First-principles data

When Mn2O3 (Pbca) is measured, the ordered moment is 3.1 μB (for Mn, 2 K, neutron powder diffraction). When dimanganese trioxide (Mn$_2$O$_3$) (Cc, monoclinic) is calculated with r2SCAN+U, the maximum atomic magnetic moment μ$_{max}$ is 3.46 μB, the magnetization is 1.80 T and the min(E$_{non}$-FM) − E$_{FM}$ is 10 meV per magnetic atom.
We ran r2SCAN meta-GGA on KCo3O6 (P-31m) and found that its maximum atomic magnetic moment μ$_{max}$ is 0.80 μB, its magnetization is 0.00 T and its min(E$_{non}$-FM) − E$_{FM}$ is -24 meV per magnetic atom.
We ran r2SCAN meta-GGA on MnTlTe$_2$ (P6$_3$/mmc, hexagonal) and found that its maximum atomic magnetic moment μ$_{max}$ is 4.17 μB, its magnetization is 0.41 T, its spin polarization ratio at the Fermi energy (absolute value) is 88 % and its min(E$_{non}$-FM) − E$_{FM}$ is 77.6 meV per magnetic atom.
When Mn$_2$MoGe$_5$ (P-4n2, tetragonal) is calculated with r2SCAN meta-GGA, the maximum atomic magnetic moment μ$_{max}$ is 2.88 μB, the magnetization is 0.19 T, the spin polarization ratio at the Fermi energy (absolute value) is 94 % and the min(E$_{non}$-FM) − E$_{FM}$ is -83 meV per magnetic atom.